Calculated properties

| formula | symmetry | case | theory | remark | ρ(300 K) [μΩ·cm] | observed |
|---|---|---|---|---|---|---|
| tetragonal LiTaPt2 | I4/mmm, tetragonal | - | r²SCAN | - | 18.9 | - |
| trigonal TiTaN | P3m1, trigonal | - | GGA-PBEsol | - | 20.8 | - |
| L12 ScPt3 | - | - | GGA-PBEsol | - | 15.1 | - |
| α-Ti | P63/mmc | - | GGA-PBEsol | - | 50.8 | resistivity = 39 μΩ cm (polycrystal, 273 K, handbook value) |
| Ir2Sb | Fm-3m | - | r²SCAN | - | 4.5 | - |
| CsRuHgAs | P4/nmm | - | GGA-PBEsol | - | 37.9 | - |
| BaAlSi | P-6m2 | - | GGA-PBEsol | - | 74.2 | - |
| Ag (metallic silver) | - | - | r²SCAN | - | 1.8 | resistivity = 1.6 μΩ cm (300 K) |
| Ta | Im-3m | +1% biaxial strain in the (001) plane | GGA-PBEsol | doubtful | 12.9 | unstrained Ta (Im-3m): resistivity = 12.3 μΩ cm (293 K) |
| trigonal barium silicide | - | - | GGA-PBEsol | - | 26.7 | - |
| tetragonal Pd5InP | P4/mmm, tetragonal | - | r²SCAN | - | 12.6 | - |
| rhombohedral La2Ge2S | R-3m, rhombohedral | - | GGA-PBEsol | - | 47.8 | - |
| hexagonal tungsten monocarbide | - | +3% biaxial strain in the (0001) plane, other dimensions held | r²SCAN | - | 17.3 | unstrained WC (δ-WC, hexagonal, P-6m2): resistivity = 20 μΩ cm |
| cubic lanthanum dihydride | - | at 10 GPa | r²SCAN | - | 16.7 | LaH2 (Fm-3m) at ambient pressure: resistivity = 30 μΩ cm (295 K) |
| cubic AlWMoNi | F-43m, cubic | - | r²SCAN | - | 25.9 | - |
| phi-AgIn2 | I4/mcm, tetragonal | -1% biaxial strain in the (001) plane | GGA-PBEsol | - | 9.6 | - |
| orthorhombic Ca2Pd2Cu | Immm, orthorhombic | - | r²SCAN | - | 7.8 | - |
| tetragonal YNi2B2C (yttrium nickel borocarbide) | I4/mmm, tetragonal | - | GGA-PBEsol | - | 29.3 | resistivity = 50 μΩ cm (polycrystal, 300 K, four-probe) |
| orthorhombic Rh2CuAl | Pmm2, orthorhombic | - | GGA-PBEsol | - | 10.2 | - |
| hexagonal PtCu3 | P-6m2, hexagonal | - | GGA-PBEsol | doubtful | 3.2 | PtCu3 (disordered fcc (A1), Fm-3m): resistivity = 1.8 μΩ cm (298 K, phonon part only, residual resistivity subtracted) |
| YAs | Fm-3m | on the lattice of YSb | GGA-PBEsol | doubtful | 68.3 | - |
| tetragonal HfZrTi2N4 | P4/mmm, tetragonal | - | GGA-PBEsol | - | 20.4 | - |
| hexagonal Re3Ni | P6_3/mmc, hexagonal | - | GGA-PBEsol | - | 8.9 | - |
| gamma-zirconium monohydride | - | - | GGA-PBEsol | - | 25.9 | - |
| hexagonal Be (beryllium) | P6_3/mmc, hexagonal | at 5 GPa | GGA-PBEsol | doubtful | 3.1 | Be (hexagonal, P63/mmc) at ambient pressure: resistivity = 4 μΩ cm |
| rock-salt scandium monophosphide | - | - | GGA-PBEsol | - | 12.1 | - |
| Sr2RhH6 | Fm-3m | - | GGA-PBEsol | - | 14.0 | - |
| tetragonal HfZr2AlN4 | I-4m2, tetragonal | - | GGA-PBEsol | - | 15.1 | - |
| tetragonal HfMoSi4 | P4/mmm, tetragonal | - | r²SCAN | - | 18.6 | - |
| B2 PdAl | Pm-3m | - | GGA-PBEsol | - | 7.9 | - |
| hexagonal ordered Zr0.5Ti0.5N | P-6m2, hexagonal | - | r²SCAN | - | 20.6 | - |
| rock-salt thorium nitride | - | - | r²SCAN | - | 21.2 | resistivity = 20 μΩ cm (fcc) |